Calculations on Ga$_{4}$Al$_{3}$P$_{3}$Sb$_{4}$ in R3m, no. 160 (biaxial ε$_{∥}$ = -1.6%, (0001) plane) with r²SCAN yield a cell parameter a of 4.081 Å, a unit-cell edge length c of 71.75 Å, a density of 4.524 g/cc, a mean NN distance of 2.459 Å, a minimum first-shell coordination distance d$_{min}$ of Sb of 2.565 Å and a first-shell Sb bond distance (max.) of 2.674 Å. With rVV10, we obtain for Bi$_{2}$CdS$_{4}$ in C2/m, no. 12 a cell parameter a of 13.317 Å, a unit cell dimension b of 4.054 Å, a unit-cell edge length c of 14.751 Å and a lattice parameter β of 116.61 degrees. Measurements on Bi2CdS4 (C2/m) find a = 13.12, b = 3.986, c = 14.623 Å (single crystal, 296.2 K, single-crystal X-ray diffraction, on the paper's own axes). Calculations on a substitutional Ag impurity at the Ni site (Ag$_{\mathrm{Ni}}$) in TaNi in P6$_{3}$/mmc, no. 194 (substitution level 1/18) with r²SCAN yield a cell parameter a of 4.953 Å, a unit-cell edge length c of 8.038 Å, an average nearest-neighbor distance at the 12-coordinate dopant site of 2.749 Å and a change in average atomic volume of 1.325 %. Calculations on Ag$_{2}$GeS$_{3}$ in Cmc2$_{1}$, no. 36 with GGA-PBE yield a cell parameter a of 11.973 Å, a unit cell dimension b of 7.056 Å and a unit-cell edge length c of 6.547 Å. Experiment gives it a = 11.79, b = 7.075, c = 6.342 Å (powder XRD refinement, on the paper's own axes).